First-principles data

We ran HSE on ZnCu2GeTe2S2 (space group C2) and found that its calculated min. direct gap is 1.06 eV and its calculated band gap with SOC is 0.96 eV.
We ran r²SCAN + spin-orbit coupling on Hf2ZrN4 (space group Cmcm) and found that its r2SCAN band gap with spin-orbit coupling is 0.24 eV.
We ran HSE on HfZr7Mo4O48P8 (space group P1) and found that its calculated band gap Eg is 4.84 eV.
When Ti3Pt on AlGaN2(10-10) is calculated with r²SCAN with HSE06 band edges (remark: this method failed its lab check), the n-type SBH is 1.15 eV and the p-type SBH is 3.04 eV.
We ran r²SCAN on Sr6BiAlB6O18 (space group R-3) and found that its ρ is 4.68 g/cm3, its E_compound − E_competing phases is -11 meV per atom and its cohesion energy is 6.21 eV/atom.
We ran r²SCAN on RuCoHfSc (space group F-43m) and found that its DOS at EF with SOC is 0.29 per eV per atom and its SOC-corrected cohesive energy is 5.76 eV/atom.
When WBe2TlF8 (space group R-3) is calculated with HSE, the calculated min. direct gap is 3.57 eV.
We ran r²SCAN+rVV10 with HSE06 band edges on N replacing S (N_{S}) in chalcostibite CuSbS2 (site 4c at 0.12 0.25 0.32) (remark: further charges may be stable) and found that its no. of unpaired electrons for defect charge 0 is 1 and its no. of unpaired electrons for defect charge -1 is 0.00.
We ran r²SCAN+rVV10 on a cubic carbon (100)/orthorhombic Sr3Sn2O7 (100) junction and found that its shortest interfacial contact distance is 1.25 Å.
We ran optB86b-vdW on Si2Te (space group Cmcm) and found that its volume is 25.8 A^3/atom.
When La replacing Ba (La_{Ba}) in NiAs-type BaO (space group P6_3/mmc) is calculated with HSE (remark: further charges may be stable), the trap level Et − Ev (+/0) is 3.79 eV and the trap depth Ec − Et (+/0) is 0.02 eV.
We ran a hybrid's calculation of manganese's light (HSE06 ΔSCF on r²SCAN+U's structure, scaled to measurement) on CdSrB8O14 (space group Pmn2_1) (ion: Mn2+, site: Cd) and found that its emission energy Eem of Mn²⁺ is 2.4 eV.
We ran optB88-vdW on a neutral missing Ti atom (V_{Ti}) (next to 1 Al, 8 Ru and 5 Ti) in Al3Ni2Ru3Ti2 (space group P4mm) (40-atom cell) and found that its density of states within about 0.4 eV of the Fermi energy is 0.466 states/eV per atom.
We ran vdW-DF3-opt1 on AgPd (space group Fddd) and found that its density of states within about 0.4 eV of the Fermi energy is 0.578 states/eV per atom.
When In2La2Ba (space group P4/mbm) is calculated with r²SCAN, the mean Bader atomic volume of barium is 32.1 Å³, the mean Bader atomic volume of lanthanum is 27.6 Å³ and the mean Bader atomic volume of indium is 41.9 Å³.
We ran r²SCAN on Ba2PtGa3 (space group Fmmm) and found that its nearest-neighbour Pt–Ga distance is 2.51 Å, its smallest gallium–gallium separation d_min is 2.52 Å, its nearest-neighbour Ba–Pt distance is 3.37 Å and its nearest-neighbour Ba–Ga distance is 3.48 Å.